ThCr2Si2-type YIr2Si2 was studied in PBEsol, where its atomic volume equals 16 Å3/atom. When YIr2Si2 (P4/nmm) is measured, the volume is 16.12 Å³/atom (293 K, diffraction).

Within r2SCAN, sodium thioantimonate (Na3SbS4) (space group I-42m) is found to have an atomic volume of 29 Å3/atom. As measured, Na3SbS4 (P-421c) has a volume of 23.39 Å³/atom (diffraction).

Within PBE+D3, K2HgO2 (space group I4/mmm) is found to have an atomic volume of 22 Å3/atom. In experiments on it, the volume is 21.47 Å³/atom (diffraction).

LuCu3BeS4 (space group Pc) was studied in r2SCAN, where its atomic volume equals 17 Å3/atom.

Within r2SCAN, B3 zinc(II) oxide is found to have an atomic volume of 12 Å3/atom. In experiments on ZnO (P63mc), the volume is 11.90 Å³/atom (293 K, diffraction).

Ba2Ag17 (space group R-3m) was studied in r2SCAN+rVV10, where its atomic volume equals 20 Å3/atom.

Within r2SCAN, KPt3Al2 (space group P6/mmm) is found to have an atomic volume of 18 Å3/atom.

Within HSE06, ordered Cs0.5K0.5F (space group Fd-3m) is found to have an atomic volume of 23 Å3/atom.

RbFeSe2 (space group I-4m2) was studied in r2SCAN+rVV10, where its atomic volume equals 27 Å3/atom.

GeSiAs2O7 (space group P1) was studied in r2SCAN+rVV10, where its atomic volume equals 16 Å3/atom.

CaSb2Br2 (space group R-3m) was studied in r2SCAN+rVV10, where its atomic volume equals 34 Å3/atom.

Within r2SCAN, Hf3Zr3ReBi2 (space group Amm2) is found to have an atomic volume of 23 Å3/atom.

Within PBE, BaSn5 (space group P6/mmm) is found to have an atomic volume of 33 Å3/atom.

Within HSE06+D3, ZrS2 (space group P-3m1) is found to have an atomic volume of 21 Å3/atom.

Within PET-MAD-S 1.6 (machine-learned potential), famatinite-type In0.25Ga0.75N is found to have an atomic volume of 12 Å3/atom.

Within r2SCAN, aluminium phosphate (AlPO4) (space group P31) is found to have an atomic volume of 15 Å3/atom. Experimentally, AlPO4 (P3121) has a volume of 12.89 Å³/atom (diffraction).

Within MACE-MPA-0 (machine-learned potential), tetra-auricupride (AuCu) is found to have an atomic volume of 15 Å3/atom. In the lab, it shows a volume of 14.39 Å³/atom (diffraction).

sinoite (disilicon dinitride oxide) was studied in LDA, where its atomic volume equals 12 Å3/atom. When Si2N2O (Cmc21) is measured, the volume is 11.81 Å³/atom (diffraction).

ordered Ga0.5Al0.5P (space group P3m1) was studied in PET-OMAD-S (machine-learned potential), where its atomic volume equals 20 Å3/atom.

CsCl-type SrCd was studied in PBEsol+D3(BJ), where its atomic volume equals 30 Å3/atom. Measurements on SrCd (Pm-3m) find a volume of 32.07 Å³/atom (diffraction).

Cs2GeBr4 (space group Cmcm) was studied in r2SCAN+rVV10, where its atomic volume equals 38 Å3/atom.

B11 TiAg (space group P4/nmm) (+1.5% biaxial strain in the (001) plane) was studied in PBEsol, where its atomic volume equals 17 Å3/atom. In the lab, unstrained TiAg (P4/mmm) shows a volume of 17.17 Å³/atom (diffraction).

Within r2SCAN+rVV10, Zn2NbOCl6 (space group C2/m) is found to have an atomic volume of 22 Å3/atom.

cubic KTO ((001) biaxial strain, ε = -1%) was studied in r2SCAN, where its atomic volume equals 13 Å3/atom. When unstrained KTaO3 (Pm-3m) is measured, the volume is 12.69 Å³/atom (298 K, diffraction).

Within PBEsol, NaTl-type LiZn is found to have an atomic volume of 14 Å3/atom. Experimentally, it has a volume of 15.14 Å³/atom (diffraction).

Within r2SCAN+rVV10, LiSr2CuAs2 (space group Pmmn) is found to have an atomic volume of 23 Å3/atom.

nickel indium sulfide (NiIn2S4) (space group P-3m1) was studied in r2SCAN, where its atomic volume equals 23 Å3/atom.

Within PBE, IrRh (space group P4/mmm) is found to have an atomic volume of 14 Å3/atom.

Within r2SCAN+rVV10, K3MnH5 (space group I4/mcm) is found to have an atomic volume of 18 Å3/atom.

Within PBE, tetragonal germania is found to have an atomic volume of 10 Å3/atom. In experiments on it, the volume is 9.23 Å³/atom (diffraction).

ZrH (space group Pm-3) (no spin) was studied in r2SCAN, where its atomic volume equals 12 Å3/atom. In the lab, ZrH (P42/mmc) shows a volume of 13.01 Å³/atom (diffraction).

Within r2SCAN+rVV10, cesium manganese iodide (CsMnI3) (space group Pm-3m) is found to have an atomic volume of 38 Å3/atom. Measurements on CsMnI3 (P63/mmc) find a volume of 40.42 Å³/atom (diffraction).